First-principles data

When LaPd2Al3 (space group P6/mmm) is calculated with DFT (r2SCAN) (remark: without LO-TO splitting), the highest phonon wavenumber at q = 0 (without LO–TO splitting) is 395 1/cm. We ran DFT-PBEsol on Ta<sub>4</sub>InSe<sub>4</sub>S<sub>4</sub> (space group F-43m) (remark: without LO-TO splitting) and found that its highest phonon wavenumber at q = 0 (without LO–TO splitting) is 396 1/cm. When AgAlO2 (space group P63/mmc) (-1.5% biaxial strain in the (11-20) plane) is calculated with DFT-PBEsol (remark: without LO-TO splitting), the highest phonon wavenumber at q = 0 (without LO–TO splitting) is 804 1/cm. When unstrained AgAlO2 (3-layer polytype, R-3m) is measured, the highest zone-centre phonon is 711 cm⁻¹ (powder, Raman). We ran DFT (r2SCAN) on Zn3Sc2O6 (space group R3m) (remark: without LO-TO splitting) and found that its highest phonon wavenumber at q = 0 (without LO–TO splitting) is 701 1/cm. When Al<sub>4</sub>PAs<sub>2</sub>Sb (space group Pmm2) is calculated with DFT (r2SCAN) (remark: without LO-TO splitting), the highest phonon wavenumber at q = 0 (without LO–TO splitting) is 418 1/cm. We ran DFT (r2SCAN) on zircon-type thulium vanadate (remark: without LO-TO splitting) and found that its highest phonon wavenumber at q = 0 (without LO–TO splitting) is 927 1/cm. When TmVO4 (I41/amd) is measured, the highest zone-centre phonon is 898 cm⁻¹ (77 K, Raman scattering). When Sr<sub>4</sub>Mg<sub>3</sub> (space group I4/mmm) is calculated with SevenNet-0 (machine-learned potential) (remark: without LO-TO splitting), the highest phonon wavenumber at q = 0 (without LO–TO splitting) is 174 1/cm. We ran hybrid DFT (HSE06) on LuCoBN (space group P4/nmm) (remark: without LO-TO splitting) and found that its highest phonon wavenumber at q = 0 (without LO–TO splitting) is 934 1/cm. When CsAgHfF<sub>6</sub> (space group P312) is calculated with DFT (r2SCAN) (remark: without LO-TO splitting), the highest phonon wavenumber at q = 0 (without LO–TO splitting) is 577 1/cm. We ran DFT-PBEsol on Zr<sub>2</sub>Ag<sub>3</sub> (space group I4/mmm) (remark: without LO-TO splitting) and found that its highest phonon wavenumber at q = 0 (without LO–TO splitting) is 218 1/cm. We ran r2SCAN+rVV10 on AgAlTe2 (space group Pmn21) (remark: without LO-TO splitting) and found that its highest phonon wavenumber at q = 0 (without LO–TO splitting) is 364 1/cm. We ran HISS on Ag<sub>2</sub>CdSnS<sub>3</sub>Se (space group Cm) (remark: without LO-TO splitting) and found that its highest phonon wavenumber at q = 0 (without LO–TO splitting) is 354 1/cm. We ran DFT (r2SCAN) on Cu<sub>2</sub>ZrTeSe<sub>2</sub> (space group C2/m) (remark: without LO-TO splitting) and found that its highest phonon wavenumber at q = 0 (without LO–TO splitting) is 273 1/cm. When CdZnSSe (space group Pmm2) is calculated with SG4 (remark: without LO-TO splitting), the highest phonon wavenumber at q = 0 (without LO–TO splitting) is 270 1/cm. We ran hybrid DFT (HSE06) on AuAlS<sub>2</sub> (space group P2/c) (+1.5% uniaxial strain along [001]) (remark: without LO-TO splitting) and found that its highest phonon wavenumber at q = 0 (without LO–TO splitting) is 440 1/cm. When Na<sub>2</sub>Ta<sub>2</sub>(P<sub>2</sub>O<sub>7</sub>)<sub>3</sub> (space group P6<sub>3</sub>/m) is calculated with DFT (r2SCAN) (remark: without LO-TO splitting), the highest phonon wavenumber at q = 0 (without LO–TO splitting) is 1339 1/cm. When Ta3AlC2 (space group P63/mmc) (+0.5% uniaxial strain along [0001]) is calculated with DFT-PBEsol (remark: without LO-TO splitting), the highest phonon wavenumber at q = 0 (without LO–TO splitting) is 706 1/cm. We ran r2SCAN+U on Fe3OF5 (space group C2/m) (remark: without LO-TO splitting) and found that its highest phonon wavenumber at q = 0 (without LO–TO splitting) is 736 1/cm. We ran DFT-PBEsol on anatase hafnium oxide (-1% uniaxial strain along [001]) (remark: without LO-TO splitting) and found that its highest phonon wavenumber at q = 0 (without LO–TO splitting) is 655 1/cm. In experiments on unstrained HfO2 (monoclinic, P21/c), the highest zone-centre phonon is 774 cm⁻¹ (highest Raman-active mode, Raman spectroscopy). We ran DFT (r2SCAN) on Ba<sub>3</sub>La<sub>2</sub>Ti<sub>2</sub>Nb<sub>2</sub>O<sub>15</sub> (space group P-3m1) (remark: has imaginary modes; without LO-TO splitting) and found that its highest phonon wavenumber at q = 0 (without LO–TO splitting) is 828 1/cm. We ran PET-OMAD-S (machine-learned potential) on CdInSbS (space group R3m) (remark: without LO-TO splitting) and found that its highest phonon wavenumber at q = 0 (without LO–TO splitting) is 272 1/cm. When CuAlSnSe<sub>4</sub> (space group I-4) is calculated with PET-OMAD-S (machine-learned potential) (remark: without LO-TO splitting), the highest phonon wavenumber at q = 0 (without LO–TO splitting) is 345 1/cm. We ran DFT (r2SCAN) on LaAuGa2Al4 (space group P4/mmm) (remark: without LO-TO splitting) and found that its highest phonon wavenumber at q = 0 (without LO–TO splitting) is 347 1/cm. We ran DFT (r2SCAN) on Ni<sub>3</sub>AgAu<sub>2</sub>In<sub>6</sub> (space group R-3) (+3% biaxial strain in the (0001) plane) (remark: without LO-TO splitting) and found that its highest phonon wavenumber at q = 0 (without LO–TO splitting) is 233 1/cm.